Computed values

* CdK2N12 (C2/m), conduction electrons: HSE06 with spin–orbit coupling Seebeck coefficient at 600 K (doping 1e+18 per cm³) -742 μV/K, Seebeck coefficient at 600 K (doping 1e+19 per cm³) -544 μV/K, Seebeck coefficient at 600 K (doping 1e+20 per cm³) -345 μV/K, Seebeck coefficient at 600 K (doping 1e+21 per cm³) -139 μV/K
* CaS (P63/mmc): DFT-r2SCAN formation energy -2.45 eV per atom; vs experiment: CaS (cubic, Fm-3m): formation enthalpy = -482 kJ/mol
* Ca2Ni4Ga3Sn (P-4m2): DFT-r2SCAN mean Bader basin volume (Ca) 13.5 Å³, mean Bader basin volume (Ni) 17.3 Å³, mean Bader basin volume (Ga) 17.9 Å³, mean Bader basin volume (Sn) 22.3 Å³
* GeMn2Zn (P4/mmm): DFT-r2SCAN mean interband ε2 from 800 to 2500 nm 34
* ZrTe3 (P21/m): r2SCAN+rVV10 interband ε2 (3 eV) 11, interband ε2 (5 eV) 8.3
* MgTe (P42/mmc): r2SCAN+rVV10 volume 34.4 Å³ per atom; vs experiment: MgTe (P63mc): volume = 32.42 Å³/atom (diffraction)
* EuF7K3 (Cm): DFT-r2SCAN formation energy -3.10 eV per atom
* CuAlF6 (P-3), -2.4% biaxial strain in the (0001) plane: DFT-r2SCAN (remark: doubtful) largest spin moment on one atom 1.126 μB
* wurtzite GaN (P63mc), F dopant on a N site next to a Fe dopant on a Ga site (FN–FeGa): DFT-HSE06 binding energy (positive if they attract) (F_N(+2) + Fe_Ga(0) → F_N–Fe_Ga(+2)) 0.05 eV, binding energy (positive if they attract) (F_N(+2) + Fe_Ga(-1) → F_N–Fe_Ga(+1)) 1.72 eV
* Cs2I6InNa (Fm-3m): r2SCAN+rVV10 field gradient Vzz (Cs) 0.00 ×10²¹ V/m², field gradient Vzz (Na) 0.00 ×10²¹ V/m², field gradient Vzz (In) 0.00 ×10²¹ V/m², field gradient Vzz (I) 39.7 ×10²¹ V/m², field gradient's asymmetry (I) 0.00, quadrupole coupling size (I) 661 MHz
* Sr4OCl6 (P63mc): r2SCAN+rVV10 shear modulus 16.9 GPa, Young's modulus 44.6 GPa, Poisson ratio 0.32, density 3.48 g/cm³, hydrostatic bulk modulus 41.4 GPa, universal anisotropy index 0.06; vs experiment: density = 3.44 g/cm³ (hexagonal, directly measured density)
* BaCoOS (Cmcm): DFT-r2SCAN energy above hull 15 meV/atom, cohesive energy 4.95 eV/atom, density 5.29 g/cm³
* In2S2Se (C2/c): DFT-PBEsol volume 23.1 Å³ per atom
* SrHg2O2Cl2 (P21/c), F on O's site, site 4e at 0.33 0.08 1.0: DD-RSH-CAM transition level above valence band (+1/-1) 3.05 eV, transition level below conduction band (+1/-1) 1.23 eV
* TaIr on a ZnSe(001) substrate: DFT-r2SCAN interface energy 1.18 J/m²
* Sc8Cu2Au (C2/m): DFT-r2SCAN states at Fermi level with spin-orbit coupling 0.65 per eV per atom
* MnPdZr2 (P4/mmm): r2SCAN with spin–orbit coupling spin magnetisation 0.28 T
* Na2Ni2S4Zr (P-1): DFT-HSE06 calculated least direct gap 0.73 eV
* AlCV2 MAX phase (P63/mmc): SCAN formation energy -0.58 eV per atom; vs experiment: formation enthalpy = -188.3 kJ/mol (298 K, from measured equilibrium temperature)
* PtZrSe3Te (P3m1): rVV10 volume 25.2 Å³ per atom
* Mg2N2Zn (I4/mmm): DFT-r2SCAN electronic permittivity 6.22, ionic permittivity 6.13, refractive index 2.49, birefringence 0.332, reflectance below the gap 0.183, electronic polarisability 9.00 Å³ per formula unit
* AuCu2Y3 (P4/mmm): mBEEF volume 21.6 Å³ per atom
* AuCuSn (I4/mmm): PBEsol with spin–orbit coupling phonon-limited resistivity at 300 K 11.0 μΩ cm
* Ag4AuSb (Pm): DFT-r2SCAN mean Bader basin volume (Ag) 17.6 Å³, mean Bader basin volume (Au) 20.2 Å³, mean Bader basin volume (Sb) 23.3 Å³